Measured properties

Task: give the experimental result for Sr3InP3 (Pnma, Z = 4, diffraction).
Answer: conventional cell volume 769 Å³, or 27.47 Å³ per atom

Q: What conventional cell volume has been measured for Pr (α, h.c.p. (c = 11.835 A), P63/mmc, 4 atoms per cell, 298 K)?
A: 138.2 Å³, or 34.55 Å³ per atom.

Task: give the experimental result for Cs3SnTe3 (C2/c, 56 atoms per cell, 223 K, diffraction).
Answer: conventional cell volume 2547 Å³, or 45.48 Å³ per atom

Task: give the experimental result for NdPdP (Ni2In type, P63/mmc, 6 atoms per cell).
Answer: conventional cell volume 118.5 Å³, or 19.76 Å³ per atom

Task: give the experimental result for Er2Sn2O7 (Fd-3m, 88 atoms per cell, powder).
Answer: conventional cell volume 1109 Å³, or 12.60 Å³ per atom

Q: What conventional cell volume has been measured for V3Ir (Cr3Si type, Pm-3n, Z = 2)?
A: 109.6 Å³, or 13.70 Å³ per atom.

Task: give the experimental result for Sc2MnRh5B2 (P4/mbm, 20 atoms per cell, 298 K).
Answer: conventional cell volume 266.9 Å³, or 13.34 Å³ per atom

Task: give the experimental result for YPO4 (xenotime, I41/amd, 24 atoms per cell, natural mineral).
Answer: conventional cell volume 285.4 Å³, or 11.89 Å³ per atom

Task: give the experimental result for SiO2 (β-quartz, P6422, Z = 3).
Answer: conventional cell volume 118.2 Å³, or 13.13 Å³ per atom

Task: give the experimental result for Er4Ga12Fe (Im-3m, 34 atoms per cell, 298 K, diffraction).
Answer: conventional cell volume 608.1 Å³, or 17.88 Å³ per atom

Task: give the experimental result for BaCu4S3 (Cmcm, 32 atoms per cell, diffraction).
Answer: conventional cell volume 583.6 Å³, or 18.24 Å³ per atom

Task: give the experimental result for Er3AlN (Pm-3m, Z = 1, X-ray powder diffraction).
Answer: conventional cell volume 103.7 Å³, or 20.73 Å³ per atom

Q: What conventional cell volume has been measured for YCoIn5 (P4/mmm, Z = 1)?
A: 153.9 Å³, or 21.99 Å³ per atom.

Task: give the experimental result for YIr2B2 (Fddd, Z = 8, diffraction).
Answer: conventional cell volume 576 Å³, or 14.40 Å³ per atom

Task: give the experimental result for TlInTe2 (I4/mcm, 16 atoms per cell, diffraction).
Answer: conventional cell volume 518.1 Å³, or 32.38 Å³ per atom

Task: give the experimental result for TmH9C4N2O8 (Pca21, Z = 4, 180 K, diffraction).
Answer: conventional cell volume 895.4 Å³, or 9.33 Å³ per atom